We ran r²SCAN on PbGeF6 [R-3m] and found that its volumetric mass density is 6.40 g/cm3, its formation energy ΔE_cp relative to the most competing phases is -77 meV/atom and its E_coh is 4.18 eV per atom.
When bismuth(III) arsenate [I4_1/amd] is calculated with DD-RSH-CAM with spin-orbit coupling, the theoretical E_gap is 5.0 eV.
When ordered HgCaAs0.5Sb0.5 [P4mm] is calculated with r²SCAN, the electronic density of states near the Fermi level (within about 0.2 eV) is 0.120 states/eV per atom.
We ran r²SCAN on TiAgGa2 [P-6m2] and found that its lowest ω_opt(Γ) (< 0 if imaginary) is 77.69 cm-1, its ab-plane electron-phonon resistivity at 300 K is 27.84 μΩ-cm, its phonon contribution to the c-axis resistivity at 300 K is 74.81 μΩ-cm and its λ_e-ph is 0.558.
When A15 trivanadium silicide (pressure: 6 GPa) is calculated with r²SCAN, the unit-cell edge length a is 4.634 angstrom, the volumetric mass density is 6.036 g/cm3, the avg. NN distance r_NN is 2.386 angstrom, the shortest bond length from V to its first coordination sphere is 2.317 angstrom, the maximum distance from V to its first-shell neighbors is 2.838 angstrom and the relative change in volume ΔV/V_0 is -2.742 %. When V3Si (Pm-3n) at ambient pressure is measured, a = 4.712 Å and the density is 5.7 g/cm³ (298 K).
We ran r²SCAN on Dy2Pt4Ga3 [R-3m] and found that its volume is 19 Å³ per atom.
We ran r²SCAN on LiMgIrO4 [Imma] and found that its current spin polarization along the optimal direction is 0.0 %, its maximal altermagnetic spin-splitting energy is 0.00 eV, its average altermagnetic (AM) splitting of opposite-spin bands is 0.000 eV and its E(lowest non-altermagnetic order) − E(lowest altermagnetic order) is -23.6 meV per magnetic atom.
We ran r²SCAN on CaYSe2 [R-3m] and found that its minimum plasma energy over polarizations is 3.59 eV, its α_sol (flat surface) is 53 %, its plasmonic figure of merit −ε′/ε″ at 633 nm is 0.04, its optical reflectance for 633 nm light is 22 % and its T_vis (10 nm film) is 88 %.
When ReAl2 [P6_3/mmc] is calculated with r²SCAN, the volume is 16 Å³ per atom.
When Cs2Mg(TeO3)2 [R-3m] is calculated with HSE06, the theoretical E_gap is 5.1 eV.
We ran PBE on CrPSe2S [Fdd2] and found that its theoretical E_gap is 0.3 eV.
When LiPtGa2 [Fm-3m] is calculated with LDA, the volume is 14 Å³ per atom. Experimentally, LiPtGa2 (Fm-3m) has a volume of 13.87 Å³/atom (diffraction).
We ran r²SCAN on LiFe(CN2)2 [Pnnm] and found that its net magnetization is 0.0 Bohr magnetons per atom.
We ran PBEsol+DMFT at 600 K with a fixed double counting, paramagnetic on Co3GaSn2 [P6/mmm] (double counting: fixed, kelvin: 600) and found that its band gap of the paramagnetic state from DMFT is 0.0 eV, its DFT+DMFT mass enhancement factor is 1.9, its DMFT-calculated electronic heat capacity coefficient per f.u. is 36.2 mJ/(mol K²), its largest dynamically screened local magnetic moment along a single axis in the paramagnetic phase (DMFT) is 0.5 Bohr magnetons and its maximum root-mean-square z component of the instantaneous local moment in DMFT is 1.44 Bohr magnetons.
We ran r²SCAN on Ca2HfO4 [Pbam] and found that its volume is 13 Å³ per atom.
When L12 HfIr3 (+2.4% biaxial strain parallel to (001)) is calculated with PET-OMAD-S (machine-learned potential), the lowest ω_opt(Γ) (< 0 if imaginary) is 118.8 cm-1.
We ran r²SCAN on PTeO3F3 [P4_1] and found that its net magnetization is 0.0 Bohr magnetons per atom.
When zinc germanium nitride [R-3m] is calculated with PBEsol, the hole eff. mass (directional harmonic avg.) is 0.619 m0, the Hill-averaged shear modulus G_H is 101.0 GPa, the Young's modulus (Voigt–Reuss–Hill average) is 262.0 GPa, the elastic constant C11 is 443.9 GPa and the elastic constant C12 is 129.5 GPa.
When LiCaBi [Pnma] is calculated with r2SCAN with spin-orbit coupling, the CBM spin splitting (r2SCAN) is 0.000 meV, the r2SCAN spin splitting at the valence band maximum is 0.000 meV, the CBM k-linear spin-splitting strength (r2SCAN+SOC) is 0.00 eV Å and the r²SCAN linear spin-splitting constant α_VBM is 0.00 eV Å.
We ran HSE (33% exchange) defect energies with mass action on ZnTe, doped with 10^20.7 cm⁻³ Ag, grown at 1000 °C with anion share 1 and found that its base-10 logarithm of the hole concentration per cm³ is 20.07, its log10 of the compensating charge concentration in cm⁻³ is 19.3, its base-10 logarithm of the equilibrium solubility in cm⁻³ is 19.92 and its thermodynamic supersaturation is 0.166 eV.
We ran r²SCAN on Sc6BeSbP [P-6] and found that its volumetric mass density is 3.87 g/cm3, its formation energy ΔE_cp relative to the most competing phases is 48 meV/atom, its E_coh is 4.44 eV per atom and its N(E_F) is 0.47 per eV per atom.
When FrMnF3 [P6_3/mmc] is calculated with r²SCAN, the highest magnetic moment on any atom is 4.20 Bohr magnetons, the net magnetization is 0.00 T and the min(E_non-FM) − E_FM is -35 meV per magnetic atom.
When K2IrC2 [P-3m1] is calculated with r2SCAN+rVV10, the volumetric mass density is 4.09 g/cm3, the formation energy ΔE_cp relative to the most competing phases is 219 meV/atom, the E_coh is 4.77 eV per atom and the N(E_F) is 0.19 per eV per atom.
We ran LDA on ordered Al0.5In0.5Se [I4/mcm] and found that its ΔH_f is -0.2 eV per atom.
We ran rev-vdW-DF2 on a sheet of WSSe [Imm2] (1 layer) and found that its energy of cleavage is 0.4 J/m^2.
When VCd3 [I4/mmm] is calculated with r²SCAN, the net magnetization is 0.8 Bohr magnetons per atom.
When AcPt [Cmcm] is calculated with PBE, the ΔH_f is -1.1 eV per atom.
When half-Heusler ScNiSb is calculated with HSE06, the theoretical E_gap is 0.4 eV. Experiment gives it a band gap of 0.38 eV (Arrhenius fit of resistivity).
We ran r²SCAN on W4TcSiB2 [I4/mcm] and found that its ΔH_f is -0.3 eV per atom.
When Sr2YMoO6 [C2/m] is calculated with r2SCAN+U, the volumetric mass density is 5.42 g/cm3 and the formation energy ΔE_cp relative to the most competing phases is 0 meV/atom.
When body-centered cubic niobium metal (pressure: 12 GPa) is calculated with PBEsol, the volume is 17 Å³ per atom. Measurements on Nb (Im-3m) at ambient pressure find a volume of 18.56 Å³/atom (diffraction).
We ran r2SCAN+rVV10 on Sc3ZrC3 [R3c] and found that its Drude plasma energy (maximum over directions) is 2.59 eV and its ratio of the largest to the intermediate principal plasma frequency is 1.2.